DFT results

With r2SCAN+rVV10, we obtain for the thallium yttrium telluride TlYTe2 (No. 166) a magnetic moment per atom of 0.00 μ_B/atom.
With r2SCAN meta-GGA, we obtain for a sheet of InS an average in-plane Young's modulus Y_2D of 60.04 N/m.
With r2SCAN+U+rVV10, we obtain for BiNi2AlO6 (Pca21) a formation energy from the elements of -1.64 eV per atom.
Calculations on the (100) face of Rh2In2Sn intermetallic (No. 127) (d_slab = 10.6 Å) with vdW-DF-cx yield a WF of 4.54 eV.
With r2SCAN meta-GGA, we obtain for LaPd3Si (P4mm) a L* value of 75, a CIELAB red-green coordinate a* of 6, a CIELAB yellow-blue coordinate b* of 3 and a C*_ab of 6.
Calculations on rock-salt zirconium nitride (No. 225) with r2SCAN meta-GGA yield an average volume per atom of 12.1 Å3/atom. Experiment gives ZrN (Fm-3m) a volume of 11.99 Å³/atom (diffraction).
Calculations on the lithium silver bismuth sulfide Li2AgBiS4 (No. 121) with RPA@r2SCAN yield a formation energy from the elements of -0.66 eV per atom.
Calculations on CaF2 (Pnma) with r2SCAN meta-GGA (remark: without LO-TO splitting) yield a highest phonon wavenumber at q = 0 (without LO–TO splitting) of 426 cm⁻¹. Experimentally, CaF2 (fluorite, Fm-3m) has a highest zone-centre phonon of 320 cm⁻¹ (Raman spectroscopy).
Calculations on the (101) face of copper indium gallium selenide Cu2InGaSe4 (No. 82) (Se termination above In, Se and Ga and, on the other side, Cu termination above Se) with r2SCAN meta-GGA yield an average surface energy of 0.45 J/m2 and a mean direction-averaged surface stress (tensile positive) of 0.0 N/m.
Calculations on the indium gallium arsenide In2GaAs3 (No. 119) with r2SCAN+rVV10 yield a formation energy from the elements of -0.37 eV per atom.
Calculations on a neutral lanthanum vacancy (10-fold site) in La8Ge5Bi (No. 82) (28-site supercell) with HSE06 hybrid DFT (remark: doubtful: the average over energy may be far from the value at the Fermi level itself, and can even change the other way) yield a density of states within about 0.4 eV of the Fermi energy of 0.361 states/eV per atom.
With HSE06 hybrid DFT, we obtain for AcCsGeS4 (No. 11) a calculated E_g of 3.52 eV.
Calculations on AgSr2O2I (No. 166) with r2SCAN meta-GGA yield a calculated E_g of 3.14 eV.
Calculations on In6GaBi2 intermetallic (No. 12) with r2SCAN+rVV10 yield a magnitude of the Bi quadrupole coupling constant of 119 MHz and a max. NQR freq. (Bi) of 18.7 MHz.
Calculations on the strontium iridium tantalum oxide Sr2IrTaO6 (No. 12) with HSE06 hybrid DFT yield an optical permittivity ε_opt of 5.03, a refractive index (RI) of 2.24, an optical birefringence of 0.014, a sub-gap reflectivity R of 0.147 and an electronic contribution to the polarizability of 17.3 Å³ per formula unit.
Calculations on Ta5VMn4 intermetallic (No. 123) with r2SCAN meta-GGA yield a magnetic moment per atom of 0.00 μ_B/atom.